Simulation summary

Experiment gives unstrained SrRu2O6 (layered hexagonal, Ru honeycomb, P-31m) a highest zone-centre phonon of 632.5 cm⁻¹ (powder, 300 K, polarized Raman). According to DFT-r2SCAN, SrRu2O6 [P-31m, no. 162] (+2.25% shear deformation between [1-100] and [0001]) (remark: without LO-TO splitting) has a maximum zone-center phonon frequency (no LO-TO splitting) of 669 cm^-1.
At the DFT-PBEsol level, a neutral S vacancy in V4AuC2S [P-6m2] (32-atom cell) shows a mean density of states in a window of roughly ±0.4 eV centred on EF of 0.662 states/eV per atom.
At the r2SCAN shifted to the HSE06 gap level, CdRhNpO6 [P-31c, no. 163] shows a theoretical absorption onset energy minus bandgap of 0.10 eV, an absorption threshold for vertical transitions at α = 10 μm⁻¹ of 1.50 eV, an α_direct at λ = 589 nm of 21 per μm and a theoretical maximum power conversion efficiency of a 0.5 μm thick solar cell from direct absorption of 30.5 %.
At the r2SCAN+U level, KGdFeO3 [Cmcm, no. 63] shows a convex hull distance ΔE_hull of 166 meV per atom and a ρ of 4.81 g/cm3.
At the DFT-r2SCAN level, Lu2Ni3MnGe4 [P-4m2, no. 115] (remark: doubtful) shows a net magnetization of 0.35 μB per atom.
According to r2SCAN+U, YWO4 [C2, no. 5] has an average Bader volume of Y of 12.0 Å³, an average Bader volume of W of 10.5 Å³ and an average Bader volume of O of 12.7 Å³.
When FeO (Fm-3m) is measured, the ordered moment is 4.03 μB (for Fe, for the composition Fe₀.₉₉O, at 8 K, by neutron diffraction, on a powder). At the r2SCAN+U level, FeO (iron monoxide) [P2, no. 3] shows a largest site-resolved magnetic moment of 3.40 μ_B, a net magnetization of 0.00 T and an energy by which FM order is favored over the best competing order of -45 meV per magnetic atom.
At the DFT-r2SCAN level, In6NP2As3 [P3m1, no. 156] shows an a-axis lattice constant of 4.148 Å, a c-axis length of 20.38 Å, a ρ of 5.413 g/cm3, a mean nearest-neighbor separation of 2.490 Å, a min. In–1NN distance of 2.165 Å and a maximum first-shell In–neighbour separation r_max of 2.635 Å.
At the DFT-r2SCAN level, Zr5Sb4 [P63/mcm] shows a Zr 4d projected DOS at the Fermi level (states/eV per Zr atom) of 1.01, a Sb 5s projected DOS at the Fermi level (states/eV per Sb atom) of 0.019 and a Sb 5p projected DOS at the Fermi level (states/eV per Sb atom) of 0.17.
According to r2SCAN+rVV10 with HSE06 band edges, a La dopant on a Hg site in Cu2HgGeTe2Se2 [C2, no. 5] has a (+/0) thermodynamic transition level above the valence band edge of 0.42 eV and a (+/0) thermodynamic transition level below the conduction band edge of 0.00 eV.
At the r2SCAN + spin-orbit coupling level, conduction-band electrons in calcium dicarbide-III [C2/m, no. 12] shows a 900 K Seebeck coefficient when doped to 1e+18 carriers per cubic centimeter of -635 μV/K, a 900 K Seebeck coefficient when doped to 1e+19 carriers per cubic centimeter of -437 μV/K, a 900 K Seebeck coefficient when doped to 1e+20 carriers per cubic centimeter of -244 μV/K and a 900 K Seebeck coefficient when doped to 1e+21 carriers per cubic centimeter of -87 μV/K.
At the r2SCAN+rVV10 level, Sc4Se3S2 (201) [C2/m, no. 12] shows an electron work function of 3.82 eV.
According to r2SCAN + spin-orbit coupling, Hf5Fe4Pt [P4/mmm, no. 123] has a Pt orbital magnetic moment (spin quantization axis along b) of 0.024 μ_B and an orbital magnetic moment of platinum with spins along the a axis of 0.017 μ_B.
At the PBEsol+DMFT level, Mn3Ni5 [Cmmm] shows a long-time d-shell moment in the paramagnet (maximum over sites) of 3.425 μ_B and a largest equal-time local magnetic moment of any d shell of 3.605 μ_B.
According to DFT-r2SCAN, HfTiAl2 [P4/mmm] has a free-carrier plasma energy without interband screening of 5.13 eV, a minimum unscreened ħω_p over polarizations of 4.72 eV, a position of the lowest plasmon resonance of 17.06 eV, a LSPR quality factor −ε′/ε″ (λ = 633 nm) of 0.02, a solar absorptivity of the opaque material of 43 % and a luminous transmittance of a 10 nm thick film of 28 %.
Experiment gives Ga2Se3 (α, sphalerite, F-43m) a smallest direct gap of 2.1 eV. Experiment gives Ga2Se3 (β, Cc) a band gap of 1.98 eV (300 K, electrical). At the DFT-HSE06 level, Ga2Se3 (gallium sesquiselenide) [P3_1, no. 144] shows a theoretical minimum direct band gap of 1.96 eV, a theoretical band gap including spin-orbit coupling of 1.91 eV, a ρ of 4.92 g/cm3 and an energy above the convex hull of competing phases of -14 meV per atom.